Calculated properties

[r2SCAN+rVV10] Ba2ZnIn7 [P4mm]: mean atomic volume = 28 A^3/atom
[r2SCAN meta-GGA] Hf2Pd3Cu3 [R32]: shortest Pd–Cu bond length = 2.49 Å, shortest Hf–Cu bond length = 2.71 Å
[AM05] NiAs-type BaO [No. 194], -2% biaxial strain in the (10-10) plane (remark: without LO-TO splitting): ω_max(Γ) = 438 cm-1; vs observed: unstrained BaO (Fm-3m): highest zone-centre phonon 146 cm⁻¹ (infrared TO mode)
[HSE06 hybrid DFT] Cu2O [Pn-3m], Cl on O's site (remark: the host may rearrange around Cl_O(-1)): metastable acceptor ionization energy (−/0) = 1.14 eV, metastable transition level ε(−/0) measured down from the CBM = 0.89 eV
[r2SCAN meta-GGA] Al₂NbTi₅ [No. 139]: d ln μ/d ln V of the magnetic moment μ = 1.48, modulus of hydrostatic compression = 120 GPa
[r2SCAN+rVV10] VCsS₂ [No. 15]: E above hull = 66 meV atom⁻¹, cohesive energy per atom = 4.32 eV per atom, ρ = 3.53 g/cm³
[BLYP] cubic spinel Cr₂CdO₄: spin magnetic moment μS on the chromium atom = 2.41 μB
[r2SCAN meta-GGA] Y6PdSe2S3 [C2/m]: Y 4d orbital occupancy per atom = 2.1, Pd 4d orbital occupancy per atom = 9.3, palladium 4d band centre (filled states only, Fermi level at zero) = -3.65 eV, Se 4p orbital occupancy per atom = 4.6, selenium 4p band centre (filled states only, Fermi level at zero) = -4.95 eV, S 3p orbital occupancy per atom = 4.6
[r2SCAN+rVV10] Mg₂ICl₃ [No. 164]: E above hull = 25 meV atom⁻¹, cohesive energy per atom = 3.46 eV per atom, ρ = 3.01 g/cm³, heat of formation with spin-orbit effects included = -1.947 eV per atom
[r2SCAN meta-GGA] Al3Tc on amorphous ZrO2 (remark: a learned potential made the glass; this method failed a lab check: effective work function on HfO₂): effective workfunction Φ_eff = 3.67 eV
[r2SCAN meta-GGA] Ca3LaAg2 [Pmc21]: electric field gradient (EFG) Vzz at lanthanum nuclei = 3.77 ×10²¹ V/m², La-site field-gradient asymmetry parameter = 0.26, unsigned quadrupole coupling constant (QCC) of La = 18.8 MHz, La NQR frequency ν_NQR (highest line) = 3.99 MHz
[r2SCAN+U and HSE06] Fe₃B₇O₁₄ [No. 9]: elastic stiffness C44 = 92.1 GPa, elastic stiffness C55 = 91.0 GPa, elastic stiffness C66 = 108 GPa, elastic stiffness C15 = 7.8 GPa, elastic stiffness C25 = -6.1 GPa, elastic stiffness C35 = 1.8 GPa
[r2SCAN+SOC] rhombohedral Sb₂Se₃, n-type carriers (remark: The undoped crystal's own electrons and holes change the coefficient by 10 μV/K or more up to 10¹⁸ per cm³ at 300 K, up to 10¹⁹ at 600 K and up to 10¹⁹ at 900 K, and the second set's often at heavier doping and lower temperature too. Those values, of which some even have their sign reversed, hang on the gap, and on giving electrons and holes the same relaxation time. r2SCAN usually makes a gap too narrow. HSE06 gives these bands a gap of 0.19 eV): absolute Seebeck coefficient S(T = 900 K) at doping level N = 1e+19 cm⁻³ = -80 uV/K, absolute Seebeck coefficient S(T = 900 K) at doping level N = 1e+20 cm⁻³ = -154 uV/K
[HSE06 hybrid DFT] Al₄NiPtAgCu [No. 47]: density of states within about 0.2 eV of the Fermi energy = 0.175 states/eV per atom
[r2SCAN meta-GGA] AgRu₂Ti₃ [No. 123]: λ_dip (reflectance) = 510 nm, reflectivity at the bottom of the spectral dip = 51 %
[r2SCAN meta-GGA] Sn₃Ag₂Sr₂ [No. 63]: 4d-projected local density of states at the Fermi level per eV per strontium atom = 0.38, 4d-projected local density of states at the Fermi level per eV per silver atom = 0.070, 5s-projected local density of states at the Fermi level per eV per tin atom = 0.022, 5p-projected local density of states at the Fermi level per eV per tin atom = 0.48